PBEsol+DMFT predicts that hexagonal Co1 S1 Se1 Sn3 Ti3 (space group No. 174) has a Sommerfeld parameter γ of 23.904 mJ/(mol K²). PBEsol+DMFT gives rhombohedral Al3 Nb2 Ni1 (space group No. 166) a Sommerfeld parameter γ of 9.324 mJ/(mol K²). PBEsol+SOC gives rhombohedral As3 Sn4 (space group No. 166) a superconducting gap Δ of 0.084 meV, a superconducting London penetration depth of 44 nm, a superconducting coherence length of 1600 nm, a γ (with electron-phonon mass enhancement) of 7.4 mJ/(K² mol of formula units), a N(EF) for both spins of 0.31 per eV per atom and a plasma energy ħω_p of 5.4 eV. In experiments on it, the Sommerfeld coefficient is 6.657 mJ/(mol K²) (in a structure assigned to a non-centrosymmetric group, from 0.37 to 2 K, by heat capacity, on a single crystal). PBEsol+DMFT gives orthorhombic N3 Nb1 Ta2 (space group No. 38) a Sommerfeld parameter γ of 0.474 mJ/(mol K²). DFT (r2SCAN) predicts that gamma-nickel (Ni) has a S_vib(50 K) of 1.1 J/(mol K), a S_vib(100 K) of 6.4 J/(mol K), a S_vib(200 K) of 18.2 J/(mol K), a S_vib(298 K) of 26.9 J/(mol K), a S_vib(600 K) of 43.6 J/(mol K) and a S_vib(1000 K) of 56.1 J/(mol K). As measured, it has a standard entropy of 29.87 J/(mol K) (fcc, 298 K). r²SCAN, harmonic gives tetragonal Ag1 Be1 Hg1 In1 Te4 (space group No. 82) a r2SCAN upper-to-lower edge frequency ratio of the lowest phonon band gap (1 if no gap) of 2.24, a r2SCAN zero-point vibrational energy of 24.9 meV atom⁻¹ and a lattice vibrational entropy (r2SCAN, T = 298 K) of 351.2 J/(mol K). DFT (r2SCAN) predicts that orthorhombic Ag1 Mg1 Sr1 Zn2 (space group No. 44) has an energy above the hull (EAH) of 44 meV atom⁻¹, an atomization energy per atom of 2.06 eV atom⁻¹, a total density of states (TDOS) at EF of 0.54 per eV per atom, a γ_band of 6.30 mJ/(mol K²) and a density ρ of 5.20 g/cm^3. DFT (r2SCAN) predicts that MgPd2Cu2 (space group C2/m) has an energy above the hull (EAH) of 84 meV atom⁻¹, an atomization energy per atom of 3.84 eV atom⁻¹, a total density of states (TDOS) at EF of 0.34 per eV per atom, a γ_band of 4.00 mJ/(mol K²) and a density ρ of 8.69 g/cm^3. DFT (r2SCAN) predicts that cubic Au2 Bi1 Pd1 (space group No. 216) has an energy above the hull (EAH) of 122 meV atom⁻¹, an atomization energy per atom of 3.33 eV atom⁻¹, a total density of states (TDOS) at EF of 0.24 per eV per atom, a γ_band of 2.32 mJ/(mol K²), a density ρ of 15.21 g/cm^3 and a ΔHf (incl. SOC) of 0.040 eV atom⁻¹. PBEsol+DMFT gives tetragonal Ni12 Pd1 Sn3 (space group No. 123) a Sommerfeld parameter γ of 67.01 mJ/(mol K²). DFT (r2SCAN) gives rhombohedral Au1 S3 Se4 Y8 (space group No. 166) an energy above the hull (EAH) of 14 meV atom⁻¹, an atomization energy per atom of 5.44 eV atom⁻¹, a total density of states (TDOS) at EF of 0.55 per eV per atom, a γ_band of 20.8 mJ/(mol K²), a density ρ of 5.89 g/cm^3 and a ΔHf (incl. SOC) of -1.994 eV atom⁻¹. r²SCAN+U predicts that monoclinic Ca1 Fe1 La1 O6 Ta1 (space group No. 7) has a S_vib(50 K) of 15 J/(mol K), a S_vib(100 K) of 58 J/(mol K), a S_vib(200 K) of 148 J/(mol K), a S_vib(298 K) of 221 J/(mol K), a S_vib(600 K) of 376 J/(mol K) and a S_vib(1000 K) of 499 J/(mol K). PBEsol+DMFT gives orthorhombic C1 N1 Ti2 Zr2 (space group No. 65) a Sommerfeld parameter γ of 9.924 mJ/(mol K²). DFT (r2SCAN) gives Hf2ZrNi2Pd2Sb4 (space group Pm) an energy above the hull (EAH) of 130 meV atom⁻¹, an atomization energy per atom of 4.80 eV atom⁻¹, a total density of states (TDOS) at EF of 0.25 per eV per atom, a γ_band of 6.4 mJ/(mol K²), a density ρ of 9.64 g/cm^3 and a ΔHf (incl. SOC) of -0.604 eV atom⁻¹. r²SCAN+U gives triclinic Ca1 Fe1 O8 P2 Sr1 (space group No. 2) a Cv (T = 50 K) of 39 J/(mol K), a Cv (T = 100 K) of 101 J/(mol K), a Cv (T = 200 K) of 179 J/(mol K), a Cv (T = 298 K) of 224 J/(mol K), a Cv (T = 600 K) of 286 J/(mol K) and a Cv (T = 1000 K) of 308 J/(mol K). DFT (r2SCAN) gives orthorhombic Ni1 Sc4 Te1 (space group No. 62) an energy above the hull (EAH) of 13 meV atom⁻¹, an atomization energy per atom of 4.47 eV atom⁻¹, a total density of states (TDOS) at EF of 0.89 per eV per atom, a γ_band of 12.54 mJ/(mol K²), a density ρ of 4.81 g/cm^3 and a ΔHf (incl. SOC) of -0.625 eV atom⁻¹.